DFT results

| formula | space group | case | theory | result | lab value |
|---|---|---|---|---|---|
| Zn2S2O4 | P21 | - | r2SCAN | Fröhlich coupling α of the electrons 2.01; binding of the electrons' large polaron 88.8 meV; electronic permittivity behind the polarons 3.44; static permittivity behind the polarons 8.2; mean energy of the longitudinal polar phonons 43 meV | - |
| gamma′-Co3Ta | - | - | r2SCAN | density 12.54 g/cm³; states at Fermi level 0.67 per eV per atom | density = 12.25 g/cm³ (α, Cu3Au type, X-ray density, metastable phase, X-ray diffraction) |
| Mg2SrN2 | P-3m1 | - | HSE06 | computed band gap 3.0 eV | - |
| Sc2YS4 | Cmcm | - | r2SCAN+rVV10 | formation energy -2.3 eV/atom | - |
| NpYN2 | P4/nmm | - | r2SCAN | volume 15 Å³/atom | - |
| MgZn2Te3 | I-4m2 | - | PET-OMat-S (machine-learned potential) | mean lattice thermal conductivity at 300 K 11.18 W/(m K); lattice thermal conductivity across the c axis at 300 K 12.56 W/(m K); mean lattice thermal conductivity at 300 K with a single isotope of each element 11.52 W/(m K) | - |
| PbPd2Dy2 | P4/mbm | - | r2SCAN | density 11.14 g/cm³; energy above competing phases -44 meV/atom; states at Fermi level 0.52 per eV per atom | - |
| PtS | P42/mmc | +1% biaxial strain in the (100) plane | GFN1-xTB (tight binding) | computed band gap 0.0 eV | unstrained PtS (tetragonal, B17, P42/mmc): optical gap = 0.8 eV (polycrystal) |
| AlBP2 | P-4m2 | -0.75% biaxial strain in the (110) plane | PET-OMat-S (machine-learned potential) | lowest optical phonon at the zone centre (negative if imaginary) 199.9 cm⁻¹ | - |
| NiGdP | P-6m2 | - | r2SCAN | largest atomic moment 7.12 μB; magnetisation 1.64 T; size of the spin polarisation at Fermi level 40 %; lead of parallel spins over the best other order 43 meV per magnetic atom | - |
| Mn4RbAsTe3 | Amm2 | - | HSE06 | computed least direct gap 2.10 eV | - |
| CaTi4P6O24 | R-3 | +2.25% uniaxial strain along [0001] | PBE0 | computed smallest direct gap 5.337 eV | - |
| calcium ferrite | C2221 | - | PBE | net magnetic moment 0.0 μB/atom | - |
| ThY3PSe5 | P21/m | - | HSE06 | computed band gap 0.5 eV | - |
| Bi4Cd3Ba2 | Cmce | - | r2SCAN | density 8.28 g/cm³; energy above competing phases 14 meV/atom; cohesive energy 2.41 eV/atom; states at Fermi level 0.33 per eV per atom | - |
| La3Se4 | I-43d | - | r2SCAN+rVV10 | formation energy -2.3 eV/atom | formation enthalpy = -1340 kJ/mol, or -1.984 eV/atom (298 K) |